{"formula": "dolomite CaMg(CO3)2", "sg": "R-3", "xc": "HSE06+D3", "bulk modulus [GPa]": 101, "lab value": "bulk modulus 94.9 GPa (dolomite, ordered, single crystal, ultrasonic)"}
{"formula": "As3Cd2SbSn2", "sg": "C2, monoclinic", "xc": "r²SCAN + spin-orbit coupling", "remark": "The undoped crystal's own electrons and holes change the coefficient by 10 μV/K or more up to 10¹⁹ per cm³ at 300 K, up to 10¹⁹ at 600 K and up to 10²⁰ at 900 K, and the second set's often at heavier doping and lower temperature too. Those values, of which some even have their sign reversed, hang on the gap, and on giving electrons and holes the same relaxation time. r2SCAN usually makes a gap too narrow. HSE06 gives these bands a gap of 0.11 eV", "undoped Seebeck coefficient with scattering by density of states (300 K) [μV/K]": -93, "undoped Seebeck coefficient with scattering by density of states (600 K) [μV/K]": -58, "undoped Seebeck coefficient with scattering by density of states (900 K) [μV/K]": -44}
{"formula": "NbRhSi", "sg": "F-43m, cubic", "xc": "PET-OMAD-S (machine-learned potential)", "energy of formation [eV per atom]": -0.7}
{"formula": "AlGeTe3", "sg": "P-31m, trigonal", "xc": "r²SCAN+rVV10", "volume [Å³ per atom]": 30}